Calculations on MoV in Pm-3m, #221 with r2SCAN yield a mean linear thermal expansion coefficient at 300 K of 6.228 10⁻⁶/K, a mean Grüneisen parameter at 300 K of 1.658, a heat capacity at constant pressure at 300 K of 46.84 J/(mol K) and an entropy at 298.15 K of 53.10 J/(mol K).

Calculations on wurtzite GeC in P63mc with PET-OMAD-S (machine-learned potential) yield a mean linear thermal expansion coefficient at 300 K of 3.429 10⁻⁶/K, a mean Grüneisen parameter at 300 K of 0.790, a heat capacity at constant pressure at 300 K of 33.14 J/(mol K) and an entropy at 298.15 K of 29.16 J/(mol K).

Calculations on zinc-blende GaN in F-43m with r2SCAN yield a mean linear thermal expansion coefficient at 300 K of 3.617 10⁻⁶/K, a mean Grüneisen parameter at 300 K of 0.835, a heat capacity at constant pressure at 300 K of 35.10 J/(mol K) and an entropy at 298.15 K of 31.90 J/(mol K). In the lab, GaN (2H, P63mc) shows a linear thermal expansion coefficient of 5.6 10⁻⁶/K. In the lab, GaN (P63mc) shows a standard entropy of 36.5 J/(mol K) (powder, 298 K, heat-capacity calorimetry). In the lab, GaN (wurtzite, P63mc) shows a heat capacity of 35.3 J/(mol K) (300 K).

Calculations on InCuTe2 in I-42d, #122 with PET-OMAD-S (machine-learned potential) yield a mean linear thermal expansion coefficient at 300 K of 7.627 10⁻⁶/K, a mean Grüneisen parameter at 300 K of 0.822, a heat capacity at constant pressure at 300 K of 97.28 J/(mol K) and an entropy at 298.15 K of 175.92 J/(mol K). Measurements on it find a linear thermal expansion coefficient of 7.1 10⁻⁶/K (chalcopyrite, 300 K) and a standard entropy of 180.8 J/(mol K) (298 K, integrated from measured Cp, low-temperature calorimetry).

Calculations on SnAlMo6 in Pm-3, #200 with r2SCAN yield a mean linear thermal expansion coefficient at 300 K of 6.097 10⁻⁶/K, a mean Grüneisen parameter at 300 K of 1.764, a heat capacity at constant pressure at 300 K of 187.44 J/(mol K) and an entropy at 298.15 K of 223.36 J/(mol K).

With r2SCAN, we obtain for InCuO2 in C2/m, #12 a mean linear thermal expansion coefficient at 300 K of 3.438 10⁻⁶/K, a mean Grüneisen parameter at 300 K of 0.567, a heat capacity at constant pressure at 300 K of 80.28 J/(mol K) and an entropy at 298.15 K of 95.36 J/(mol K).

With PBEsol, we obtain for face-centered cubic Ru a mean linear thermal expansion coefficient at 300 K of 7.565 10⁻⁶/K, a mean Grüneisen parameter at 300 K of 2.592, a heat capacity at constant pressure at 300 K of 24.69 J/(mol K) and an entropy at 298.15 K of 31.11 J/(mol K). Measurements on Ru (P63/mmc) find a heat capacity of 5.746 cal/(mol K) (298 K). Measurements on Ru (close-packed hexagonal, P63/mmc) find a standard entropy of 6.82 cal/(mol K). Measurements on Ru (hcp, P63/mmc) find a linear thermal expansion coefficient of 6.4 10⁻⁶/K.

Calculations on TaP2 in P-1, #2 with PBEsol yield a mean linear thermal expansion coefficient at 300 K of 5.047 10⁻⁶/K, a mean Grüneisen parameter at 300 K of 1.157, a heat capacity at constant pressure at 300 K of 64.77 J/(mol K) and an entropy at 298.15 K of 67.89 J/(mol K).

Calculations on TiVRu2 in P4/mmm with PET-OMAD-S (machine-learned potential) yield a mean linear thermal expansion coefficient at 300 K of 8.019 10⁻⁶/K, a mean Grüneisen parameter at 300 K of 1.959, a heat capacity at constant pressure at 300 K of 93.64 J/(mol K) and an entropy at 298.15 K of 114.04 J/(mol K).

Calculations on Pd2AlIn3 in Pn-3m with r2SCAN yield a mean linear thermal expansion coefficient at 300 K of 13.61 10⁻⁶/K, a mean Grüneisen parameter at 300 K of 2.023, a heat capacity at constant pressure at 300 K of 149.52 J/(mol K) and an entropy at 298.15 K of 240.30 J/(mol K).

Calculations on half-Heusler PtTiGe with r2SCAN yield a mean linear thermal expansion coefficient at 300 K of 6.889 10⁻⁶/K, a mean Grüneisen parameter at 300 K of 1.593, a heat capacity at constant pressure at 300 K of 69.90 J/(mol K) and an entropy at 298.15 K of 90.66 J/(mol K).

With PET-OMAD-S (machine-learned potential), we obtain for Y2SbAs in P4/mmm, #123 a mean linear thermal expansion coefficient at 300 K of 10.81 10⁻⁶/K, a mean Grüneisen parameter at 300 K of 1.589, a heat capacity at constant pressure at 300 K of 97.52 J/(mol K) and an entropy at 298.15 K of 150.76 J/(mol K).